Simulation summary

Y3IrIn3Si2 (P-62m, no. 189) / r²SCAN / orbital-resolved DOS at E_F for Y 4d (eV⁻¹ per Y atom): 0.41 / orbital-resolved DOS at E_F for Ir 5d (eV⁻¹ per Ir atom): 0.16 / orbital-resolved DOS at E_F for In 5s (eV⁻¹ per In atom): 0.011 / orbital-resolved DOS at E_F for In 5p (eV⁻¹ per In atom): 0.11 / orbital-resolved DOS at E_F for Si 3p (eV⁻¹ per Si atom): 0.068
Ag2CdSnTe4 (I-42m, no. 121) / r2SCAN+rVV10 / rms displacement of Te along c at 298 K: 0.140 angstrom / rms vibrational amplitude of tellurium in a direction perpendicular to c at 298 K: 0.151 angstrom
CdPbCu4O6 (Pmm2, no. 25) / SevenNet-0 (machine-learned potential) / bulk modulus B: 65 GPa
YMgGa (P-62m, no. 189) / HSE06 with spin–orbit coupling / undoped Seebeck coefficient at 300 K: -11 uV/K / undoped Seebeck coefficient at 600 K: -22 uV/K / undoped Seebeck coefficient at 900 K: -28 uV/K
CsGeB3O7 (Pna21) / r2SCAN shifted to the HSE06 gap / n (E ∥ a, λ = 589 nm): 1.58 / refractive index along the b axis at 589 nm: 1.60 / refractive index along the c axis at 589 nm: 1.60
Sc2TiRh5Si2 (P4/mbm, no. 127) / r²SCAN / mean atomic volume: 15 A^3/atom
Li4Ge5O12 (P-1, no. 2) / r²SCAN / mean Bader atomic volume of lithium: 3.0 Å3 / mean Bader atomic volume of germanium: 6.8 Å3 / mean Bader atomic volume of oxygen: 13.5 Å3
Si3CGe2 (I-4m2, no. 119) / HSE / ΔE_f: 0.3 eV/atom
TaNb11Si11B (Imm2) / r²SCAN / mass per unit volume: 7.02 g/cc / formation energy with respect to competing phases: 75 meV per atom / cohesive energy per atom: 6.26 eV/atom / N(E_F): 0.48 per eV per atom
Cm3CoAl3Ge2 (P-62m, no. 189) / r²SCAN / Co-site V_zz: 3.28 ×10²¹ V/m² / Co-site field-gradient asymmetry parameter: 0.00 / magnitude of the Co quadrupole coupling constant: 33.3 MHz / frequency of the uppermost Co NQR line: 7.13 MHz / Al-site V_zz: -2.59 ×10²¹ V/m² / Al-site field-gradient asymmetry parameter: 0.04
Rb4PbSnGe2 (I-4, no. 82), pH: 7 / a Pourbaix diagram (r2SCAN+rVV10, with tabulated energies of ions and oxides) / energy above the Pourbaix hull at pH = 7 and E = 1.23 V: 4.06 eV/atom / proportion of atoms other than O and H forming aqueous or gaseous species at 1.23 V and pH 7: 62 % / V(O-containing solid products)/V(parent) at pH 7, E = 1.23 V: 0.3
Sc4Al3N7 (R-3m) / GGA-PBEsol / Voigt–Reuss–Hill shear modulus: 166.2 GPa / E_Hill: 401.3 GPa / elastic constant C11: 457.2 GPa / elastic constant C12: 127.8 GPa / elastic constant C13: 91.61 GPa / elastic constant C33: 516.8 GPa
Mn(BF4)F (C2/c, no. 15), (001) slab / r2SCAN+U / surface energy: 0.3 J/m2
SrNb2As2 (I4/mmm, no. 139) / r²SCAN / real permittivity ε′ at 633 nm: 9.3 / imaginary part of the dielectric constant at a wavelength of 633 nm: 14
Y7Rh3 (P63mc, no. 186), (10-11) slab, terminated by 3 Y over Y / r²SCAN / work function φ: 2.8 eV
ScOBr (Pmmn, no. 59) / r2SCAN+rVV10 / single-crystal elastic constant C44: 9.2 GPa / single-crystal elastic constant C55: 14.3 GPa / single-crystal elastic constant C66: 57.6 GPa
RbUTeSe (R3m, no. 160) / r2SCAN+rVV10 / effective mass of electrons in the (001) plane: 0.35 m_0 / electron effective mass along c: 1.2 m_0
Zr5Mo (C2/m, no. 12) / r²SCAN / elastic shear modulus: 41 GPa / Young's modulus of elasticity: 108 GPa
ErCo2Si2 (I4/mmm), neutral Er vacancy, Er-rich / r²SCAN / energy of formation: 4.8 eV
ScNb3(PO4)6 (R3), electrons / HSE06 with spin–orbit coupling (remark: The electrons are so heavy that they may hop rather than move in bands, which the calculation assumes) / Seebeck coefficient S at T = 600 K and doping concentration 1e+18 cm⁻³: -772 uV/K / Seebeck coefficient S at T = 600 K and doping concentration 1e+19 cm⁻³: -573 uV/K / Seebeck coefficient S at T = 600 K and doping concentration 1e+20 cm⁻³: -374 uV/K / Seebeck coefficient S at T = 600 K and doping concentration 1e+21 cm⁻³: -173 uV/K
SrGa2O4 (P21/c, no. 14), (100) slab, terminated by O over Sr, from the bulk band edges / HSE / surface electron affinity: 2.2 eV
Y2(CN2)3 (R-3c, no. 167) / r²SCAN / E(VB) − E(VB−1): 0.00 eV
Ba2SrZn9 (R-3m, no. 166) / r²SCAN / density of states at the Fermi energy: 0.46 per eV per atom
Sc2PdAu (Fm-3m, no. 225) / r²SCAN / calculated fundamental gap including spin–orbit effects: 0.00 eV
BaHgS2 (Pmc21, no. 26), valence-band holes / HSE06 with spin–orbit coupling / peak thermoelectric power factor per relaxation time at 300 K for a thermopower magnitude of 100 μV/K or more: 5.2 ×10¹⁰ W/(m K² s)
ordered Ba0.75Ca0.25Se (Cmmm, no. 65), valence-band holes / HSE06 with spin–orbit coupling / Seebeck coefficient S at T = 900 K and doping concentration 1e+18 cm⁻³: 692 uV/K / Seebeck coefficient S at T = 900 K and doping concentration 1e+19 cm⁻³: 495 uV/K / Seebeck coefficient S at T = 900 K and doping concentration 1e+20 cm⁻³: 302 uV/K / Seebeck coefficient S at T = 900 K and doping concentration 1e+21 cm⁻³: 139 uV/K
La5Sn3C (P63/mcm, no. 193), (11-20) slab / r²SCAN / work function φ: 3.8 eV
CaYCuSe3 (Cmcm, no. 63), (001) slab, terminated by half a layer of CaCuSe over Se / r²SCAN / surface energy: 0.5 J/m2
Mg2NiO3 (P-3m1), at 600 K / r2SCAN+U / phonon frequency at 50% of cumulative κ_lat (grain size 100 nm): 201 cm^-1 / phonon frequency at 90% of cumulative κ_lat (grain size 100 nm): 410 cm^-1
HgCd5O6 (C2/m, no. 12) / r²SCAN (remark: may be too low, without LO-TO splitting) / maximum phonon frequency: 461 cm^-1
Bi(0001) on a HfO2(−111) (baddeleyite structure) substrate / r2SCAN+rVV10 (remark: this method failed a lab check: a work of adhesion's change between two substrates) / work of interfacial separation per unit area: 0.370 J/m2 / min(W_sep, 2γ_metal): 0.375 J/m2 / equilibrium wetting angle θ_eq: 78.2 deg
Y4FeSn (P-1, no. 2) / r²SCAN / smallest iron–iron separation d_min: 2.45 angstrom / closest Y–Fe contact distance: 2.74 angstrom / closest Y–Sn contact distance: 3.17 angstrom